Simulation summary

r²SCAN+rVV10 run on As2 Ga3 In3 Se6 in Pm finished: volume = 26.7 Å³/atom
HSE06 hybrid DFT run on Cs3K3H4F2 in C2 finished: volume = 26.4 Å³/atom
r2SCAN meta-GGA run on Pd2 Pt4 Si1 Y2 in I4/mmm finished: volume = 17.7 Å³/atom
PET-OMAD-S+D3(BJ) (machine-learned potential) run on Cs2 H6 Ir1 Rb1 in Fm-3m finished: volume = 16.1 Å³/atom
MACE-MPA-0 (machine-learned potential) run on Cu2 Se5 Sr2 Ti1 in C2/m finished: volume = 23.4 Å³/atom
SevenNet-l3i5+D3(BJ) (machine-learned potential) run on Sr2Ta2O7 in Cmcm finished: volume = 14.2 Å³/atom [measured: Sr2Ta2O7 (Cmc21): volume = 13.84 Å³/atom (diffraction)]
r2SCAN meta-GGA run on Ac1 Cu1 N4 Th2 in Cmcm finished: volume = 16.5 Å³/atom
rigid-ion Morse (force field) run on Al2 O3 in Cmc21, +2% biaxial strain in the (001) plane finished: volume = 12.3 Å³/atom [measured: unstrained Al2 O3 (R-3c): volume = 8.47 Å³/atom (diffraction)]
HISS run on Ga4Al3P7 in R3m finished: volume = 20.1 Å³/atom
r²SCAN+U run on Cd2 F8 Mn1 Sr1 in I-4 finished: volume = 13.7 Å³/atom
r²SCAN+rVV10 run on K2 Pb2 S1 Se2 in C2/m finished: volume = 32.8 Å³/atom
DFT (PBEsol) run on Cu1 Ge1 Ti2 in P4/mmm, -1% biaxial strain in the (001) plane finished: volume = 14.2 Å³/atom
r2SCAN meta-GGA run on Cd1 Pd4 Si3 in Pmn21 finished: volume = 15.6 Å³/atom
rev-vdW-DF2 run on Al1 Ga1 S3 in Cmc21, -2.25% biaxial strain in the (010) plane finished: volume = 19.0 Å³/atom
r2SCAN meta-GGA run on Ag2 Cs3 F9 Rb1 in P-3m1 finished: volume = 19.4 Å³/atom
r2SCAN meta-GGA run on Sb2 Ta5 V1 in P-4m2 finished: volume = 17.8 Å³/atom
r²SCANh run on Ag2 Mg1 S4 Si1 in Pc finished: volume = 21.7 Å³/atom
r²SCAN+rVV10 run on Pb1 S8 Zr4 in R-3m finished: volume = 24.6 Å³/atom
r²SCAN+rVV10 run on Fe1 Pt5 in Cmmm finished: volume = 14.7 Å³/atom
r2SCAN meta-GGA run on C1 Sb2 Ti4 in I4/mmm finished: volume = 17.6 Å³/atom
r²SCAN+rVV10 run on La1 S3 Y1 in P21/m finished: volume = 25.0 Å³/atom
r2SCAN meta-GGA run on Al1 Ca1 Ga1 S2 Se2 in P21 finished: volume = 24.5 Å³/atom
r2SCAN meta-GGA run on B2 Co2 Zr1 in I4/mmm finished: volume = 10.2 Å³/atom
r²SCAN+rVV10 run on O6 Rb1 Se2 Y1 in Pnma finished: volume = 16.8 Å³/atom [measured: volume = 17.33 Å³/atom (298 K, diffraction)]
r2SCAN meta-GGA run on Sr6TiO8 in Fm-3m finished: volume = 16.8 Å³/atom
SevenNet-l3i5 (machine-learned potential) run on ordered Zn0.5Hg0.5Te in P3m1, -3% biaxial strain in the (11-20) plane finished: volume = 32.3 Å³/atom
DFT (PBEsol) run on V1 W1 in Fd-3m, -0.75% biaxial strain in the (111) plane finished: volume = 14.3 Å³/atom
DFT (PBEsol) run on CuAu-type CuInS2, +1% biaxial strain in the (100) plane finished: volume = 21.0 Å³/atom [measured: unstrained CuInS2 (I-42d): volume = 21.22 Å³/atom (diffraction)]
r²SCAN+rVV10 run on Ba2Nd7P6 in R-3m finished: volume = 31.0 Å³/atom
r²SCAN+rVV10 run on Ba3S4I2 in C2/m finished: volume = 35.7 Å³/atom
r2SCAN meta-GGA run on Mn3Pt2 in P4/mmm (remark: not the ground state; doubtful) finished: volume = 15.1 Å³/atom
r2SCAN meta-GGA run on Ni1 Pt4 V3 in Pmmm finished: volume = 14.0 Å³/atom